We ran HSE06, as a correction to r²SCAN+rVV10 on the (0001) surface of trigonal gallium oxide (Ga2O3) [P-3m1] (remark: the crystal distorts in a learned potential) and found that its surface HSE06 ionization potential is 9.61 eV and its depth of the HSE06 conduction band minimum below the vacuum level is 7.67 eV. Experimentally, Ga2O3 (C2/m) has a surface electron affinity of 4 eV.

When orthorhombic silicon diselenide is calculated with r²SCAN, the ΔE_f is -0.52 eV/atom. Measurements on it find a formation enthalpy of -180 kJ/mol, or -0.61 eV/atom (298 K, thermochemical tables).

We ran HSE06+D3(BJ) on triclinic C22H2F10O2Se3 [P-1] (remark: doubtful: the cell isn't fully relaxed) and found that its ΔE_f is -0.41 eV/atom.

When tetragonal Ti2WNi [P4/mmm] is calculated with GGA-PBEsol, the N(E) within ~0.4 eV of E_F is 0.932 states/eV per atom.